Computed values

Within BEEF-vdW, Ta2W3Ge (space group Cmmm, No. 65) is found to have a DOS near E_F (about ±0.2 eV) of 0.544 states/eV per atom. NaCuPt2O6 (space group Cmmm, No. 65) was studied in r²SCAN+U, where its shear modulus equals 56 GPa and its elastic modulus (E) equals 150 GPa. Within r²SCAN+rVV10 with HSE06 band edges, P63mc ZnO(10-10) on F-43m BeS(110) is found to have a valence band lineup (ZnO measured from BeS) of -0.425 eV and a conduction band lineup (ZnO measured from BeS) of -1.98 eV. KI(100)/RbLaO2(0001) was studied in r²SCAN+rVV10, where its interface separation energy equals 0.112 J/m2, its shortest distance across the interface equals 3.82 angstrom and its potential step due to the interface dipole equals 0.178 eV. MnBi2O6 (space group P-31m, No. 162) was studied in r²SCAN+SOC (remark: not the ground state), where its DOS near E_F (about ±0.4 eV) equals 0.320 states/eV per atom, its maximum atom-resolved spin moment equals 2.936 μ_B and its max. abs. orbital moment on a single atom equals 0.019 μ_B. Within DFT (LDA), a RuRh2NiAl4(110) slab (space group P4mm, No. 99) (10.5 Å thick film) is found to have a WF of 4.9 eV. Within hybrid DFT (HSE06), O3-NaRhO2 (space group R-3m) is found to have an ε_inf of 4.99, a refractive index of 2.23, a birefringence of 0.645, a sub-gap reflectivity R of 0.145 and a clamped-ion polarisability of 5.85 Å³ per formula unit. Cd4S2TeSe (space group I-4m2, No. 119) was studied in TM, where its average volume per atom equals 22 Å³/atom. Within r²SCAN+U+rVV10, Pb5CuBr12 (space group C2/m) is found to have a formation energy relative to the convex hull of 59 meV/atom, a crystallographic density D_x of 5.68 g/cc and a formation energy with SOC of -0.818 eV atom⁻¹. Within DFT (r2SCAN), Ti3Ru2Pd (space group P4/mmm, No. 123) (remark: metallic, and in good metals electrons carry most of the heat) is found to have a bulk-to-shear modulus ratio of 3.06, a speed of sound (longitudinal) of 5.87 km/s, a transverse sound velocity of 2.80 km/s, an average elastic wave velocity v_m of 3.15 km/s, a characteristic Debye temperature Θ of 382 K and a κ_L,min of 1.1 W/m·K. V3B2(100)/BeAl2O4(100) was studied in r²SCAN+rVV10, where its shortest distance across the interface equals 2.04 angstrom and its potential step due to the interface dipole equals 0.818 eV. Within r²SCAN+rVV10, Ag3TaTe4 (space group P-43m, No. 215) (at 600 kelvin) is found to have a 3rd-order/2nd-order force ratio in percent for thermal displacements with classical statistics of 29, a percentage of the inverse lifetime of heat-carrying phonons due to four-phonon collisions of 42 and a coherence contribution to lattice thermal conductivity in percent of 8. Within DFT (r2SCAN), ScRhF6 (space group R-3) is found to have a static relative permittivity of 6. Ag3PbBr2F6 (space group C2/m, No. 12) was studied in DFT (r2SCAN), where its nearest-neighbour Pb–F distance equals 2.08 angstrom, its nearest-neighbour Ag–F distance equals 2.41 angstrom and its nearest-neighbour Ag–Br distance equals 2.58 angstrom. the Mg0.25Zn0.75O–ZnO heterointerface, pseudomorphic on GaN(0001) was studied in HSE06+SOC, where its conduction band lineup (ZnO measured from Mg0.25Zn0.75O) equals -0.338 eV, its calculated bandgap of Mg0.25Zn0.75O equals 3.022 eV and its calculated bandgap of ZnO equals 2.459 eV. Na3PmBi2Te6 (space group C2/m) was studied in r²SCAN+rVV10, where its CBM effective mass equals 0.55 m₀. Si0.95Mg0.05O1.95 glass was studied in r²SCAN+rVV10 (remark: a learned potential made the glass), where its electronic dielectric constant equals 2.17 and its static dielectric constant ε_0 equals 4.09. Within r²SCAN+rVV10 with HSE06 band edges, a W dopant on a Nb site (W_Nb) in Au3NbTe4 (space group P-43m, No. 215) is found to have a zero-phonon energy for hole capture at a centre of charge 0 of 0.96 eV, a relaxation energy for hole capture in charge state 0 of 0.03 eV, a PL peak position for radiative hole capture by the 0 charge state of 0.93 eV and an emission linewidth at 300 K for hole capture by the 0 charge state of 0.10 eV. Sc2In3NpSe6 (space group C2/m) was studied in r²SCAN+rVV10, where its formation energy relative to the convex hull equals 58 meV/atom, its crystal binding energy relative to isolated atoms equals 4.44 eV atom⁻¹, its crystallographic density D_x equals 5.98 g/cc and its formation energy with SOC equals -1.297 eV atom⁻¹. Within r²SCAN+rVV10, Ba2MgSe3 (space group Pnma, No. 62) (at 300 kelvin) is found to have a median speed of heat-carrying phonons along the lowest-κ direction of 1.5 km/s and a median relaxation time τ of the heat carriers in the most thermally resistive direction of 15 ps. Within DFT (r2SCAN), Y3Mg2RhIr2In (space group Amm2, No. 38) is found to have an imaginary part of the dielectric constant due to interband transitions at 3 eV of 14 and an imaginary part of the dielectric constant due to interband transitions at 5 eV of 6.3. ThMn12-type LaFe12 was studied in PET-OMat-S (machine-learned potential), where its average volume per atom equals 13 Å³/atom. ZnSnSb2 (space group I-42d, No. 122) was studied in r²SCAN+rVV10, where its V_zz(Zn) equals -0.33 ×10²¹ V/m², its Zn quadrupolar asymmetry parameter η_Q equals 0.00, its size of the Zn NMR quadrupolar coupling C_Q equals 0.977 MHz, its highest pure quadrupole resonance frequency of zinc equals 0.293 MHz, its V_zz(Sn) equals 0.48 ×10²¹ V/m² and its Sn quadrupolar asymmetry parameter η_Q equals 0.00. Within r²SCAN+rVV10, ordered ReSe0.5S1.5 (space group P-1, No. 2) is found to have an average volume per atom of 19 Å³/atom. Within DFT (r2SCAN), Na5AuO2(CO3) (space group Pmm2, No. 25) is found to have an E_form of -1.5 eV atom⁻¹. Within DFT (r2SCAN), YCo9Al2 (space group P4/mbm, No. 127) is found to have an on-site magnetic moment m_Y of -0.24 μ_B and an on-site magnetic moment m_Al of -0.06 μ_B. a LuCuO3(010) slab (space group Pna21, No. 33) was studied in r²SCAN+U, where its surface energy equals 1.0 J/m2. SrAg2Sn3 (space group P6/mmm, No. 191) was studied in HSEsol, where its frequency of the lowest Γ-point optical mode (negative values denote imaginary frequencies) equals 27.39 1/cm. Within r²SCAN+rVV10, MgB4 (space group Pnma) is found to have an average volume per atom of 9 Å³/atom. In experiments on it, the volume is 9.04 Å³/atom (diffraction). Hf3Ru4Ga (space group Pmmm, No. 47) was studied in DFT (r2SCAN), where its elastic constant C44 equals 123 GPa, its elastic constant C55 equals 94.4 GPa and its elastic constant C66 equals 89.9 GPa. Within r²SCAN+rVV10 shifted to the HSE06 gap, RbTl2BrF2 (space group P21/m, No. 11) is found to have a lowest photon energy with direct absorption coefficient α_dir ≥ 1 μm⁻¹ of 4.13 eV, a calculated offset of the absorption onset above the band gap of 0.37 eV, a lowest photon energy with direct absorption coefficient α_dir ≥ 10 μm⁻¹ of 4.20 eV, a direct absorption coefficient at 589 nm of 0.00 per μm and an ideal solar cell efficiency for a 0.5 μm thick absorber with direct absorption only of 0.0 %. Within DFT (r2SCAN), MnRh3S4 (space group P-43m, No. 215) is found to have a magnetic moment of 0.0 μB per atom.